DFT results

compound  space group  system  functional  remark  result  experiment
rhombohedral Ag1 Bi2 O6 Ru1  R3, rhombohedral  -  DFT (r2SCAN)  -  elastic stiffness C11 157 GPa; elastic stiffness C12 144 GPa; elastic stiffness C13 57.1 GPa; elastic stiffness C33 72.0 GPa; elastic stiffness C44 27.8 GPa; elastic stiffness C14 -4.4 GPa  -
orthorhombic Ag2 Au1 La3  Cmmm, orthorhombic  -  DFT (r2SCAN)  -  hyperbolic bandwidth 0.00 eV; avg. Im ε_inter for λ from 800 to 2500 nm 26  -
orthorhombic Al4 Pd1 Y1  Cmcm, orthorhombic  -  DFT (r2SCAN)  -  ε2^inter(0.5 eV) 58; ε2^inter(0.75 eV) 39; ε2^inter(1 eV) 34; ε2^inter(1.25 eV) 33; ε2^inter(1.5 eV) 29; ε2^inter(2 eV) 25  -
beta-InSe  -  -  r²SCAN + SOC  The undoped crystal's own electrons and holes change the coefficient by 10 μV/K or more up to 10¹⁸ per cm³ at 900 K, and the second set's often at heavier doping and lower temperature too. Those values hang on the gap, and on giving electrons and holes the same relaxation time. r2SCAN usually makes a gap too narrow. HSE06 gives these bands a gap of 1.18 eV  ni(600 K) 2.7e+15 per cm³; ni(900 K) 8.8e+16 per cm³  -
monoclinic Ag2 P1 Rb1 S3 Se1  Cm, monoclinic  -  DFT (r2SCAN)  -  electric field gradient (EFG) Vzz at phosphorus nuclei -0.46 ×10²¹ V/m²; asymmetry parameter η of the P EFG tensor 0.94; electric field gradient (EFG) Vzz at selenium nuclei 43.6 ×10²¹ V/m²; asymmetry parameter η of the Se EFG tensor 0.55  -
Pd6Pt5Cu  Cmmm  -  DFT (r2SCAN)  -  V/N 15 Å³/atom  -
cubic Hf1 Ru1 Te1  F-43m, cubic  at 300 K  DFT (r2SCAN)  -  cubic anharmonicity of the forces at classical thermal amplitudes as a percentage of the harmonic term 13; percent 4-phonon contribution to τ⁻¹ of heat-carrying phonons 3; tunnelling contribution as a percentage of thermal conductivity 0.00  -
orthorhombic Ba1 La1 Mg10  Pmmm, orthorhombic  -  DFT (r2SCAN)  -  G-modulus 22.9 GPa; Young's modulus E 56.0 GPa; Poisson's ratio σ 0.22; mass density 2.59 g/cm3; bulk modulus 33.2 GPa; elastic anisotropy index Aᵁ 0.25  -
monoclinic As1 Ca1 Zn1(010)  C2/m, monoclinic  10.5 Å film  DFT-LDA  doubtful: it includes the strain energy of another functional's geometry  γ_surf 0.8 J m-2  -
orthorhombic Al1 Ir1 S1  Pmn2_1, orthorhombic  -  DFT (r2SCAN)  -  V/N 16 Å³/atom  -
rhombohedral Ca2 Lu1 O6 Sb1  R-3, rhombohedral  -  DFT (r2SCAN)  -  electric field gradient (EFG) Vzz at calcium nuclei 4.08 ×10²¹ V/m²; asymmetry parameter η of the Ca EFG tensor 0.00; magnitude of CQ(Ca) 4.03 MHz; highest ν_NQR(Ca) 0.863 MHz; electric field gradient (EFG) Vzz at lutetium nuclei 11.1 ×10²¹ V/m²; asymmetry parameter η of the Lu EFG tensor 0.00  -
tetragonal Hf4 Ni1  I4/m, tetragonal  at 6 GPa  DFT (PBEsol)  -  average DOS within approximately ±0.2 eV of the Fermi level 1.135 states/eV per atom  -
beta-Ga2Se3  Cc, monoclinic  -  PBE+D3  -  V/N 25 Å³/atom  volume = 24.56 Å³/atom (diffraction)
trigonal Cl2 Ge1 La2  P-3m1, trigonal  -  AMSET without the carriers' screening of phonons (r²SCAN's bands fitted to HSE06's, with spin-orbit coupling)  -  AMSET hole drift mobility at T = 900 K 2 cm2/V·s; p-type PF_max (AMSET, 900 K) 10.8 μW/(cm K²); thermoelectric power from AMSET for 10¹⁹ holes/cm³ at 900 K 250 uV/K; p-type zT_max at 900 K for an assumed κ_lat 0.72; hole mobility μh at 900 K along the second-highest-mobility axis (AMSET) 2 cm2/V·s; 1/τ_POP (holes, pure crystal, 900 K) 560.5 per ps  -
monoclinic Ag1 F5 Si1  C2/c, monoclinic  at 300 K  DFT (r2SCAN)  -  cubic anharmonicity of the forces at classical thermal amplitudes as a percentage of the harmonic term 15; percent 4-phonon contribution to τ⁻¹ of heat-carrying phonons 21; tunnelling contribution as a percentage of thermal conductivity 25  -
hexagonal CdS  -  Re_Cd, 1 in 18  DFT (PBEsol)  -  theoretical largest energy gap near the Fermi level 1.306 eV; theoretical gap between the highest occupied and lowest unoccupied levels 0.000 eV  undoped CdS (greenockite, P63mc): band gap = 2.4 eV
cubic F1 Na3 Te1  Pm-3m, cubic  -  hybrid DFT (HSE06)  -  V/N 21 Å³/atom  -
Ir3RhCo6  P3m1  -  HSEsol  -  magnetic moment 1.3 μB per atom  -
monoclinic Au1 Ga1 La2  P2_1/m, monoclinic  -  DFT (r2SCAN)  -  minimum gold–gallium bond distance d_min 2.91 Å; minimum lanthanum–gold bond distance d_min 3.18 Å  -
orthorhombic Hf3 Ni2 Zn9  Immm, orthorhombic  -  DFT (r2SCAN)  -  product of resistivity and electron mean free path along the least favourable axis 23.2 ×10⁻¹⁶ Ω m²  -
sodalite-type Ca4Al6O12Te  -  at 300 K  DFT (r2SCAN)  -  frequency ω at which the normalized cumulative κL of 100 nm grains reaches 50% 104 cm-1; frequency ω at which the normalized cumulative κL of 100 nm grains reaches 90% 413 cm-1  -
trigonal Cr1 Ga1 Rh1  P3m1, trigonal  -  MS2  -  average DOS within approximately ±0.2 eV of the Fermi level 0.652 states/eV per atom; spin polarization near EF 67.29 %; largest atomic spin magnetic moment 3.034 μB  -
hexagonal MoC(10-10)/tetragonal TeO2(101)  -  -  r²SCAN+rVV10  -  closest atomic contact across the interface 1.29 Å; interface dipole barrier 0.39 eV  -
Ba2Ag3In2  Cmcm  -  DFT (r2SCAN)  -  NN Ag–Ag separation 2.74 Å; minimum silver–indium bond distance d_min 2.92 Å; minimum barium–silver bond distance d_min 3.37 Å  -